Computed values

HSE06 gives Ti₅VN₃ (Cmmm) a calculated energy band gap of 0.0 eV.
HSE06 gives CuCoCr₄S₈ (F-43m) a calculated energy band gap of 0.0 eV.
DD-r²SCANH gives γ-H₄NI a calculated energy band gap of 6.2 eV.
rev-vdW-DF2 gives C₂₈H₁₈N₂O₂ (P2₁/c) (external pressure of 3 GPa) a calculated energy band gap of 0.2 eV. When C28H18N2O2 (P21/c) is measured, the optical gap is 1.7 eV (film, UV-vis absorption edge).
HSE06 predicts that Li₂SrPbBr₆ (R3) has a calculated energy band gap of 4.4 eV.
PBEsol gives the (11-20) facet of Fe₂PtNi (R-3m) (film thickness 3.9 Å) a calculated energy band gap of 0.0 eV.
HSE06 predicts that Rb2TcCl6 (I4/mmm) has a calculated energy band gap of 3.1 eV.
HSE06 gives K₂BiPuS₄ (P2/m) a calculated energy band gap of 2.4 eV.
HSE06 predicts that CuPS (Pnma) has a calculated energy band gap of 0.6 eV.
r²SCANh gives barium zinc pyrophosphate (BaZnP₂O₇) (P-1) a calculated energy band gap of 6.3 eV.
LDA gives LaAlO3 (Imma) a calculated energy band gap of 3.6 eV. In the lab, LaAlO3 (amorphous) shows a band gap of 5.6 eV.
HSE06 predicts that Na₃PuV₂Se₆ (C2/m) has a calculated energy band gap of 1.0 eV.